First-principles data

r²SCAN gives Ca2Pd2Sn [C2/c, no. 15] an energy above hull of 0.0 meV/atom, a cohesive energy of 3.94 eV/atom, a states at Fermi level of 0.63 per eV per atom, an unenhanced Sommerfeld coefficient of 7.40 mJ/(mol K²), a density of 5.99 g/cm³ and a formation energy with spin-orbit coupling of -0.813 eV/atom. r2SCAN+rVV10 gives CuRh2Sr4Zn [P-6m2, no. 187] an energy above hull of 3 meV/atom, a cohesive energy of 3.41 eV/atom, a states at Fermi level of 0.68 per eV per atom, an unenhanced Sommerfeld coefficient of 12.88 mJ/(mol K²) and a density of 4.54 g/cm³. r²SCAN predicts that Sr8AgGa2 [Cm] has an energy above hull of 87 meV/atom, a cohesive energy of 2.24 eV/atom, a states at Fermi level of 0.71 per eV per atom, an unenhanced Sommerfeld coefficient of 18.4 mJ/(mol K²) and a density of 3.37 g/cm³. r²SCAN predicts that Fe7Ni [Im-3m] has an energy above hull of 2 meV/atom, a cohesive energy of 4.71 eV/atom, a states at Fermi level of 0.30 per eV per atom, an unenhanced Sommerfeld coefficient of 5.60 mJ/(mol K²) and a density of 8.04 g/cm³. r²SCAN predicts that NiZn3 [I4/mmm, no. 139] has an energy above hull of 38 meV/atom, a cohesive energy of 2.43 eV/atom, a states at Fermi level of 0.34 per eV per atom, an unenhanced Sommerfeld coefficient of 3.20 mJ/(mol K²) and a density of 8.43 g/cm³. r²SCAN gives Au3La4Ru [P4/mmm, no. 123] an energy above hull of 85 meV/atom, a cohesive energy of 4.70 eV/atom, a states at Fermi level of 0.75 per eV per atom, an unenhanced Sommerfeld coefficient of 14.24 mJ/(mol K²), a density of 10.08 g/cm³ and a formation energy with spin-orbit coupling of -0.673 eV/atom. r²SCAN gives Co3Ga4Zr2 [Fmmm, no. 69] an energy above hull of 112 meV/atom, a cohesive energy of 4.45 eV/atom, a states at Fermi level of 0.59 per eV per atom, an unenhanced Sommerfeld coefficient of 12.60 mJ/(mol K²) and a density of 7.95 g/cm³. r²SCAN gives HfPd3 [Pm-3m, no. 221] an energy above hull of 16 meV/atom, a cohesive energy of 5.53 eV/atom, a states at Fermi level of 0.13 per eV per atom, an unenhanced Sommerfeld coefficient of 1.20 mJ/(mol K²), a density of 13.1 g/cm³ and a formation energy with spin-orbit coupling of -0.866 eV/atom. In the lab, HfPd3 (P63/mmc) shows a formation enthalpy of -354 kJ/mol (powder, direct synthesis calorimetry). r²SCAN predicts that AgAlSbS4 [Imma] has an energy above hull of 68 meV/atom, a cohesive energy of 3.54 eV/atom, a states at Fermi level of 0.31 per eV per atom, an unenhanced Sommerfeld coefficient of 5.11 mJ/(mol K²), a density of 4.33 g/cm³ and a formation energy with spin-orbit coupling of -0.558 eV/atom. r²SCAN gives Ba2Ir12Si7 [P-6, no. 174] an energy above hull of 72 meV/atom, a cohesive energy of 6.45 eV/atom, a states at Fermi level of 0.42 per eV per atom, an unenhanced Sommerfeld coefficient of 21.0 mJ/(mol K²), a density of 14 g/cm³ and a formation energy with spin-orbit coupling of -0.603 eV/atom. r²SCAN predicts that La5RuSn2 [Pbam, no. 55] has an energy above hull of 0.0 meV/atom, a cohesive energy of 4.77 eV/atom, a states at Fermi level of 0.86 per eV per atom, an unenhanced Sommerfeld coefficient of 16.24 mJ/(mol K²), a density of 6.71 g/cm³ and a formation energy with spin-orbit coupling of -0.714 eV/atom. r²SCAN predicts that LiNd2O6Rh [P2_1/c, no. 14] has an energy above hull of 0.0 meV/atom, a states at Fermi level of 0.13 per eV per atom, an unenhanced Sommerfeld coefficient of 3.0 mJ/(mol K²), a density of 6.91 g/cm³ and a net moment without 4f moments of 2 μB per formula unit.